Task: estimate the r2SCAN+rVV10 shifted to the HSE06 gap result for C17H16N2S3 [P-1].
Answer: onset of direct absorption at 1 per μm 3.76 eV, calculated onset above band gap 0.00 eV, onset of direct absorption at 10 per μm 3.98 eV, direct absorption at 589 nm 0.00 per μm and efficiency of an ideal solar cell 0.5 μm thick by direct absorption 0.4 %

Task: estimate the r²SCAN result for Ta3MnRu2 [Cmmm].
Answer: resistivity times mean free path along worst axis 15.6 ×10⁻¹⁶ Ω m² and spin polarisation of current 15 %

Q: What does B3LYP give for Ba2YInTe5 [Cmc2_1]?
A: The calculated least direct gap is 1.83 eV.
When Ba2YInTe5 (Cmc21) is measured, the band gap is 1.36 eV (powder, diffuse reflectance).

Task: estimate the r2SCAN+rVV10 result for LaTiSb2 [P4/nmm].
Answer: calculated band gap with spin-orbit coupling 0.00 eV